At the r2SCAN+U+rVV10 level, roubaultite (Cu2U3O8(CO3)2(OH)2·4H2O) shows an energy above the convex hull of 0.0 meV/atom, a density of 4.85 g/cm^3 and a DFT+SOC formation energy of -1.860 eV atom⁻¹. In the lab, it shows a density of 4.71 g/cm³ (roubaultite, calculated from unit cell, X-ray).
At the DFT-r2SCAN level, TiRhIr6 [Fm-3m] shows an average Bader charge of Ti of 1.64 e, an average Bader charge of Rh of 0.17 e and an average Bader charge of Ir of -0.30 e.
At the HSE06 with spin–orbit coupling level, conduction electrons in Ca2N2F [C2/c] shows a Seebeck coefficient at 300 K and a carrier concentration of 1e+18 cm⁻³ of 0 μV K⁻¹, a Seebeck coefficient at 300 K and a carrier concentration of 1e+19 cm⁻³ of 0 μV K⁻¹, a Seebeck coefficient at 300 K and a carrier concentration of 1e+20 cm⁻³ of 0 μV K⁻¹ and a Seebeck coefficient at 300 K and a carrier concentration of 1e+21 cm⁻³ of 1 μV K⁻¹.
At the r2SCAN+rVV10 with HSE06 band edges level, a missing neodymium atom in KNdS2 [R-3m] (remark: further charges may be stable) shows a spectral width of the emission at T = 300 K (e⁻ capture, initial q = -2) of 0.43 eV.
According to r2SCAN+rVV10, Ba2AuTe3 [Cmcm] has a CIE L* of 53, a CIE 1976 a* coordinate of 2, a b* value of -14 and a chroma (C*ab) of 14.
At the r2SCAN with HSE06 band edges level, a missing selenium atom in ordered CuIn0.5Al0.5Se2 [I-42m] (in the growth that favours it most) (remark: further charges may be stable) shows a formation energy E_f of the defect with charge 0 for a Fermi level at the top of the valence band of 1.93 eV.
At the r2SCAN+rVV10 level, PdGeO4 [C2/m] (at 300 K) shows a phonon frequency at which cumulative κ_lat reaches 50% of the total of 98 cm-1 and a phonon frequency at which cumulative κ_lat reaches 90% of the total of 233 cm-1.
According to DFT-r2SCAN, CaScO(AsO4) [C2/c] (remark: has imaginary modes) has a wavenumber of the most imaginary phonon mode of -14 cm-1, a phonon cut-off frequency ν_max of 890 cm-1 and an ωLO,max at Γ of 888 cm-1.
According to r2SCAN with HSE06 band edges, holmium incorporated on the gallium sublattice in ordered Ga1.5Al0.5O3 [R-3] (site 6c at 0 0 0.18) has a spectral width of the emission at T = 300 K (e⁻ capture, initial q = +1) of 0.75 eV.
At the r2SCAN+rVV10 level, SrPtSb2 [Cmcm] shows a CIE L* of 73, a CIE 1976 a* coordinate of 2, a b* value of 1 and a chroma (C*ab) of 2.
At the DFT-HSE06 level, Rb5AuPoO2 [P4/mmm] shows a theoretical bandgap energy of 2.26 eV.
At the vdW-DF3-opt2 level, 1T-molybdenum disulphide [P-3m1] shows a ΔHf of -0.70 eV atom⁻¹. Experimentally, MoS2 (P63/mmc) has a formation enthalpy of -276 kJ/mol.